r²SCAN gives Zr<sub>10</sub>CoSb<sub>5</sub> [I422, no. 97] a bulk modulus K of 119 GPa.
r2SCAN+U predicts that CuRuO<sub>4</sub> [Cmmm, no. 65] has a crystal density of 6.17 g/cm3.
SG4 predicts that Au<sub>2</sub>In<sub>2</sub>S<sub>3</sub>Te [C2, no. 5] has a CBM effective mass of 0.38 m_e.
r2SCAN+rVV10 gives C<sub>55</sub>B<sub>35</sub>Si<sub>10</sub> glass (density 2.907 g/cm³) (remark: a learned potential made the glass) a glass-limit thermal conductivity at room temperature from Cahill's formula of 1.9 W/mK, a Cahill–Pohl κ<sub>min</sub> in the high-temperature limit of 4.0 W/mK, a speed of sound (longitudinal) of 12.7 km/s and a transverse sound velocity of 7.47 km/s.
GFN1-xTB (tight binding) gives Ga<sub>2</sub>AlBP<sub>4</sub> [P3m1, no. 156] (+3% biaxial (10-10) strain at constant perpendicular cell length) a strain energy per atom of 20.45 meV atom⁻¹ and a mean in-plane normal stress in the tension-positive convention of 5.158 GPa.
r²SCAN predicts that PtAl3 [Cmcm] has a Pt 5d partial density of states at the Fermi level per eV per Pt atom of 0.14 and an Al 3p partial density of states at the Fermi level per eV per Al atom of 0.21.
LDA+U predicts that a Sb-on-Mn substitution (Sb<sub>Mn</sub>) in In<sub>2</sub>MnZnF<sub>6</sub> [Fm-3m, no. 225] (substituted fraction x = 1/4) (remark: doubtful: the moment doesn't fit the electron count, so bands are partly filled on this k-mesh) has a total magnetic moment per cell of 14.59 μ_B and a max. atomic spin moment m<sub>s</sub> of 4.670 μ_B.
r2SCAN-L gives B1 magnesium sulphide (remark: without LO-TO splitting) a highest-frequency Γ mode without LO–TO splitting of 241 cm^-1. As measured, it has a highest zone-centre phonon of 240 cm⁻¹ (infrared spectroscopy).